Simulation summary

Compound	Space group	System	Functional	Remark	Result	experimental value
gallium aluminum nitride (GaAl2N3)	Imm2	at p = 12 GPa	PET-MAD-S 1.6 (machine-learned potential)	-	average volume per atom 10.2 A^3/atom	-
Li(NH3)Cl	Cmc21	-	HSE06	-	calculated direct band gap 6.57 eV; bandgap calculated with spin–orbit coupling (SOC) 6.56 eV	-
NbIrZn intermetallic	Cmcm	-	PBEsol	doubtful	λep 0.960; electron mean free path at room temperature 3.651 nm	-
scandium bismuth antimonide (Sc3BiSb2)	Immm	-	r²SCAN+rVV10	-	average volume per atom 25.7 A^3/atom	-
cesium calcium cadmium antimonide (Cs2CaCdSb2)	P-4m2	-	r²SCAN50	-	calculated band gap 3.20 eV	-
TmNbO4	C2/c	-	r2SCAN	-	hole effective mass at 20° from the normal to the bc plane 1.3 m₀; valence-band hole effective mass at an angle of 20° to c 2.5 m₀; hole effective mass along the b axis 8.3 m₀	-
Na2GeS3	P21/c	-	HSE06	-	average volume per atom 24.0 A^3/atom	-
2D heterostructure zirconium disulfide/MoTeSe	-	-	r²SCAN+rVV10 with HSE06 band edges	-	barrier height for electrons going from MoTeSe to ZrS2 -0.745 eV	-
aktashite (Cu6Hg3As4S12)	-	-	r2SCAN	-	ΔE_hull 29 meV atom⁻¹; cohesive energy 3.12 eV/atom; theoretical density 5.41 g cm⁻³; formation energy with SOC -0.261 eV/atom	density = 5.5 g/cm³ (aktashite)
Ti3GaC	Cmmm	-	r2SCAN	-	logarithmic volume derivative of the magnetic moment 1.34; hydrostatic bulk modulus 148 GPa	-
MgZn5S4Te2	Cm	on the lattice of CdZn5S4Te2	PBEsol	doubtful	ε(0) 9.9	-
Tl2UCl4F2	C2/m	-	r²SCAN+rVV10 shifted to the HSE06 gap	-	RI (long-wavelength limit) 1.84; optical permittivity ε_opt 3.39; RI at 589 nm 1.87; birefringence in the long-wavelength limit 0.083; double refraction for 589 nm light 0.092; νd 40	-
MgCu2SiS4	Pmn2_1	+1.5% isotropic strain within the (001) plane	LDA	-	average volume per atom 18.3 A^3/atom	unstrained MgCu2SiS4 (Pmn21): volume = 18.83 Å³/atom (293 K, diffraction)
PtO2	Cmce	-	r²SCAN+rVV10	-	average Bader charge of Pt 1.60 e; average Bader charge of O -0.80 e	-
MoNi2Ir	Pnma	-	r2SCAN	36% if the elements aren't told apart	area fraction of the dominant facet family in the Wulff shape 20 %	-
NbCo4Zn	F-43m	-	r2SCAN	-	color coordinate L* 79; a* 4; CIE b* -1; metric chroma C*ab 4	-
amorphous C52Si26N22 at 2.565 g/cm³	-	-	r²SCAN+rVV10	a learned potential made the glass	Young's modulus (Y) 233.633 GPa; ⟨CN⟩ 3.330; average bond length d_avg 1.669 Å; ΔE_form -0.023 eV/atom; hydrostatic pressure -3.636 GPa	-
Fe5Ni2 intermetallic	I4/mmm	(107) surface	r2SCAN	-	work function φ 4.84 eV	-
hafnium titanium nickel antimonide (HfTi2Ni4Sb4)	I-42m	valence-band holes	r²SCAN with spin–orbit coupling	The undoped crystal's own electrons and holes change the coefficient by 10 μV/K or more up to 10¹⁸ per cm³ at 600 K and up to 10¹⁹ at 900 K, and the second set's often at heavier doping and lower temperature too. Those values, of which some even have their sign reversed, hang on the gap, and on giving electrons and holes the same relaxation time. HSE06 gives these bands a gap of 0.88 eV	S (300 K, doping 1e+18 cm⁻³) 699 μV K⁻¹; S (300 K, doping 1e+19 cm⁻³) 501 μV K⁻¹; S (300 K, doping 1e+20 cm⁻³) 306 μV K⁻¹; S (300 K, doping 1e+21 cm⁻³) 128 μV K⁻¹	-
cobalt zirconium fluoride (CoZrF6)	R-3m	(01-12) surface, top layer half a plane of F, then CoZrF4	r²SCAN+U	-	calculated Eg,surf 3.62 eV	-
La4GeBiSe2	P2/m	-	r²SCAN+rVV10	-	elastic modulus c46 19.8 GPa	-
laihunite (Fe3Si2O8)	-	-	HSE06	-	net magnetic moment μ 0.00 μB per atom	-
AgAuC4S4O12F12	C2/c	-	HSE06	-	calculated band gap 2.00 eV	-
zinc tin oxide (Zn2Sn3O8)	P6_3mc	-	r2SCAN	-	maximum longitudinal piezoelectric coefficient e33* 0.24 C/m2; largest longitudinal piezoelectric charge coefficient 2.3 pC/N; maximum shear piezoelectric coefficient d 5.2 pC/N; absolute value of the hydrostatic piezoelectric charge coefficient 1.4 pC/N; maximum longitudinal piezoelectric voltage coefficient g33* 23.7 mV m/N; highest electromechanical coupling constant K² (thickness mode) 0.3 %	-
LaFe4Al8 intermetallic	I4/mmm	-1.5% isotropic strain within the (001) plane	PBEsol	-	a 8.621 Å; c 5.023 Å; theoretical density 5.144 g cm⁻³; mean nearest-neighbour (NN) spacing 2.574 Å; min. La–1NN distance 2.955 Å; longest center-to-vertex distance in the La coordination polyhedron 3.296 Å	unstrained LaFe4Al8 (ThMn12 type, I4/mmm): a = 8.82 Å (X-ray diffraction)
tetragonal calcium hydride chloride (001) on a tetragonal copper gallium diselenide (110) substrate	-	-	r²SCAN+rVV10	-	work per unit area to separate the interface into two free surfaces 0.240 J/m²; shortest interatomic distance across the interface 2.92 Å; dipole-induced potential shift at the interface -0.202 eV	-
Sr5Zn2Bi intermetallic	I4/mcm	-	r2SCAN	-	number of interstitial electrons per formula unit 0.11	-
Sc3OsZn2 intermetallic	Cmmm	-	r2SCAN	-	electronic density of states N(EF) with SO coupling 0.39 per eV per atom; cohesion energy calculated with SO coupling 4.27 eV/atom	-
Zr4S5SeTe2	Pm	As_S defect (site 5 of 5), substituted fraction x = 1/15	PET-OMAD-S (machine-learned potential)	doubtful: it includes the strain energy of another functional's geometry	ΔE_sub 2.00 eV	-
Na on InAlAs2(110)	-	-	r²SCAN with HSE06 band edges	this method failed a lab check: a barrier's change between two contacts on one III–V crystal; this method failed a lab check: a barrier's change between two nitrides or other such compounds on Si or Ge	p-type Schottky barrier 1.16 eV	-
scandium iron carbide (ScFeC2)	Amm2	+0.8% isotropic strain within the (001) plane	LDA	-	DOS within ~0.2 eV of EF 0.614 states/eV per atom; mean carrier speed at the Fermi energy 2.272 10⁵ m/s; near-EF spin polarization -20.81 %; highest spin magnetic moment among all atomic sites 0.603 Bohr magnetons; E_MCA (positive: easy axis, negative: easy plane) -0.003 meV atom⁻¹; Ku -0.045 MJ/m³	-
chromium aluminum boride (Cr2AlB2)	Cmmm	(110) surface, top layer Cr, then B	r2SCAN	-	work function φ 4.88 eV	-